## NiSiZr (space group P21/m, no. 11)
r2SCAN meta-GGA results
ρλ product along the least favorable axis: 80.0 ×10⁻¹⁶ Ω m²

## NiO7P2Zn (space group P-1, no. 2)
r2SCAN+U results
size of the Ni NMR quadrupolar coupling CQ: 23.6 MHz
position of the highest-frequency peak in the nickel NQR spectrum: 11.8 MHz

## Ge5S2Se3 (space group I4/mmm)
PET-MAD-S 1.6 (machine-learned potential) results
frequency of the lowest Γ-point optical mode (negative values denote imaginary frequencies): -142.7 cm⁻¹

## Cu3O16P4Sr3 (space group P21/c, no. 14), Cu 2p3/2 level
HSE06 hybrid DFT results
BE relative to the VBM: 929.00 eV

## BiCs2Tl (space group P21/m, no. 11)
r2SCAN+rVV10 results
electron DOS effective mass: 1.4 m₀
conduction band effective density of states Nc at 300 K: 4.3e+19 cm^-3
energy separation to the next conduction band: 0.11 eV
hole eff. mass: 1.2 m₀
hole density-of-states effective mass: 2.3 m₀
effective valence band density of states (300 K): 8.6e+19 cm^-3

## Pu2RbS8Sb (space group Cm, no. 8)
r2SCAN+rVV10 results
valence band edge splitting ΔEv between spin channels: 0.42 eV
spin splitting between the conduction band edges: 1.24 eV

## CsCl-type CoSi, uniaxially strained by +1% along [111], zero transverse strain
DFT (PBEsol) results
mean distance to the closest neighbouring atom: 2.387 Å
distance from cobalt to the closest atom in its first coordination shell: 2.387 Å
longest Co bond length in the first coordination shell: 2.408 Å

## Sn4Se3Te (space group Cmmm)
HSE06 hybrid DFT results
atomic volume: 28.4 A^3/atom

## tetragonal BaMoO4(101) covered by rhombohedral Sb2Te3(0001)
r2SCAN+rVV10 results
work of separation (WoS): 0.277 J/m^2
shortest nearest-neighbor distance across the interface: 3.19 Å
interface dipole potential step ΔV: 0.531 eV

## MoNi6Zn (space group Pmm2, no. 25)
r2SCAN meta-GGA results
reflectivity at 450 nm: 66 %
reflectivity at 550 nm: 66 %
reflectivity at 633 nm: 68 %
reflectivity at 650 nm: 68 %

## LaPt2SrZn2 (space group P-3m1, no. 164)
r2SCAN meta-GGA results
ε2 at 3 eV excluding the intraband (Drude) term: 9.2
ε2 at 5 eV excluding the intraband (Drude) term: 4.2

## La4Sn8Zn (space group Pmm2, no. 25)
r2SCAN meta-GGA results
mean Bader basin volume V_Bader of La: 24.6 Å^3
mean Bader basin volume V_Bader of Zn: 17.9 Å^3
mean Bader basin volume V_Bader of Sn: 32.3 Å^3

## F-43m AlAs(110) on P-4m2 AlInP2(112) [zincblende (110)], fit 4
r2SCAN+rVV10 results
remark: this method missed its lab check
valence band discontinuity ΔEv (positive if higher in the film): 0.05 eV
conduction band discontinuity ΔEc (positive if higher in the film): -0.08 eV

## Al3BN3Sb (space group P3m1)
r2SCAN meta-GGA results
atomic volume: 13.0 A^3/atom

## CdCu2GeS2Se2 (space group Fmm2, no. 42), free holes
r2SCAN + spin-orbit coupling results
remark: The undoped crystal's own electrons and holes change the coefficient by 10 μV/K or more up to 10¹⁸ per cm³ at 600 K and up to 10¹⁹ at 900 K, and the second set's often at heavier doping and lower temperature too. Those values, of which some even have their sign reversed, hang on the gap, and on giving electrons and holes the same relaxation time. r2SCAN usually makes a gap too narrow. HSE06 gives these bands a gap of 1.19 eV
Seebeck coefficient at 600 K and a carrier concentration of 1e+18 cm⁻³: 358 μV K⁻¹
Seebeck coefficient at 600 K and a carrier concentration of 1e+19 cm⁻³: 491 μV K⁻¹
Seebeck coefficient at 600 K and a carrier concentration of 1e+20 cm⁻³: 304 μV K⁻¹
Seebeck coefficient at 600 K and a carrier concentration of 1e+21 cm⁻³: 139 μV K⁻¹

## AgBi3O10P2 (space group P1, no. 1), free holes
r2SCAN + spin-orbit coupling results
(S²σ/τ)_max at T = 300 K: 11 ×10¹⁰ W/(m K² s)
(S²σ/τ)_max at T = 600 K: 17 ×10¹⁰ W/(m K² s)
(S²σ/τ)_max at T = 900 K: 17 ×10¹⁰ W/(m K² s)

## C4Cl3CoO4Si (space group R3, no. 146), pressure: 3 GPa
HSE06+BSE results
lowest bright exciton energy: 3.346 eV
n(589 nm) with excitonic effects: 1.949

## Al2Sr3 (space group Cmmm, no. 65)
r2SCAN meta-GGA results
ρλ product along the least favorable axis: 38.5 ×10⁻¹⁶ Ω m²
degree of transport spin polarisation: -13 %

## B6Nb2Ta (space group P6/mmm, no. 191)
r2SCAN meta-GGA results
mass density: 8.66 g/cm³
formation energy ΔEcp relative to the most competing phases: 23 meV atom⁻¹
energy of cohesion: 7.17 eV atom⁻¹
N(EF): 0.35 per eV per atom

## ordered Ti2In0.5Ga0.5 (space group C2/m, no. 12)
AM05 results
atomic volume: 16.9 A^3/atom

## Br2CeGdO2 (space group P4mm, no. 99)
r2SCAN+rVV10 results
electron DOS effective mass: 1.9 m₀
conduction band effective density of states Nc at 300 K: 6.4e+19 cm^-3
ΔE to next CB (same spin): 0.33 eV
spin splitting between the conduction band edges: 0.57 eV
hole eff. mass: 40 m₀
hole density-of-states effective mass: 16 m₀

## Ag3S8Sc3Ti (space group R-3m, no. 166), free holes
HSE06 + spin-orbit coupling results
Seebeck coefficient at 300 K and a carrier concentration of 1e+18 cm⁻³: 514 μV K⁻¹
Seebeck coefficient at 300 K and a carrier concentration of 1e+19 cm⁻³: 328 μV K⁻¹
Seebeck coefficient at 300 K and a carrier concentration of 1e+20 cm⁻³: 191 μV K⁻¹
Seebeck coefficient at 300 K and a carrier concentration of 1e+21 cm⁻³: 73 μV K⁻¹

## Ag2AlGaO4 (space group P-3m1, no. 164), 3/3 superlattice
DFT (PBEsol) results
average ε∞: 6.180
static refractive index n(0) averaged over directions: 2.486

## CoGaMn2 (space group F-43m, no. 216), +2.4% biaxial strain parallel to (111)
PBEsol+DMFT results
calculated VBM–CBM gap: 0.00 eV
measured: unstrained CoGaMn2 (F-43m): band gap 0 eV (metallic, no gap)

## BCuSe2 (space group Pna21, no. 33), hole trapped by its own lattice distortion
r2SCAN meta-GGA results
remark: no self-trapped carrier was found
polaron binding energy: 0.00 eV

## Pt8Ta (space group I4/mmm, no. 139)
SG4 results
DOS near EF (about ±0.2 eV): 0.881 states/eV per atom

## CrMnO4 (space group Cmcm, no. 63)
r2SCAN+U and HSE06 results
static dielectric constant ε0: 9.4

## N2SiSr (space group P21/c, no. 14), N-site O, 4e (0.29, 0.09, 0.92), under optimal growth conditions for forming this defect
r2SCAN with HSE06 band edges results
formation energy in the +1 charge state with the Fermi level at the valence band maximum: -1.57 eV
formation energy in the 0 charge state with the Fermi level at the valence band maximum: 1.62 eV
formation energy in the -1 charge state with the Fermi level at the valence band maximum: 4.62 eV

## Sr3CaHf4O12 (space group Pm), O vacancy, site 1b at 0.07 0.5 0.51
HSE06 hybrid DFT results
remark: further charges may be stable
(+2/+1) thermodynamic transition level above the valence band edge: 3.60 eV
(+2/+1) thermodynamic transition level below the conduction band edge: 2.31 eV
(+1/0) thermodynamic transition level above the valence band edge: 4.51 eV
(+1/0) thermodynamic transition level below the conduction band edge: 1.40 eV

## CuAu-type CuInS2, [110] axis strained uniaxially by +1%
r2SCAN meta-GGA results
median of the optical transition energies: 4.517 eV
strain energy: 0.254 meV atom⁻¹
uniaxial stress (+ tensile, − compressive): 0.448 GPa

## BaBrO2Sb (space group Cmcm, no. 63)
r2SCAN+rVV10 results
net spin moment: 0.00 Bohr magnetons per atom

## Fe3Ir (space group Pmmn, no. 59)
r2SCAN meta-GGA results
remark: metallic, and in good metals electrons carry most of the heat
Pugh's ductility index (B/G): 2.60
longitudinal sound velocity vL: 4.86 km s⁻¹
transverse elastic wave velocity vt: 2.45 km s⁻¹
Debye velocity: 2.75 km s⁻¹
Debye temperature: 352 K
κ_min: 1.0 W/m-K